First-principles data

- hexagonal HgNiO<sub>2</sub> (P6<sub>3</sub>/mmc): r2SCAN+rVV10 theoretical least direct gap 0.85 eV
- MgGeN2 (P3m1), +1.5% biaxial strain in the (0001) plane: DFT (PBEsol) lattice constant a 3.257 Å, lattice constant c 5.330 Å, density 4.237 g/cm³, mean distance to the nearest neighbour 1.887 Å, shortest distance from Mg to its first shell of neighbours 2.003 Å, longest distance from Mg to its first shell of neighbours 2.151 Å; vs measured: unstrained MgGeN2 (Pna21): density = 4.41 g/cm³ (X-ray density, X-ray powder diffraction)
- hexagonal Zr<sub>2</sub>AsO<sub>2</sub> (P6<sub>3</sub>/mmc): DFT (PBE) shear modulus 71.9 GPa, Young's modulus 187 GPa
- triclinic RbB<sub>2</sub>F<sub>7</sub> (P1): DFT (r2SCAN) volume 14.9 Å³ per atom
- tetragonal CsFeO<sub>2</sub> (I-42d), pH: 7: a Pourbaix diagram (r2SCAN+U, with tabulated energies of ions and oxides) driving force to decompose in water at pH 7 and 1.23 V 0.37 eV per atom, share of its atoms other than O and H that dissolve or leave as gas at pH 7 and 1.23 V 50 %, volume of the solids with oxygen that it turns into at pH 7 and 1.23 V, over its own 0.3
- orthorhombic Re<sub>2</sub>CoRuOs<sub>4</sub> (Amm2): DFT (r2SCAN) density 19.70 g/cm³, energy above competing phases 41 meV/atom, cohesive energy 7.36 eV/atom, states at Fermi level 0.43 per eV per atom
- orthorhombic Ce<sub>2</sub>Co<sub>3</sub>Si<sub>5</sub> (Ibam): DFT (r2SCAN) density 6.55 g/cm³, energy above competing phases -18 meV/atom, cohesive energy 5.24 eV/atom, states at Fermi level 0.36 per eV per atom
- CsAuBiAs (C2221): r2SCAN+rVV10 shear modulus 9 GPa, Young's modulus 25 GPa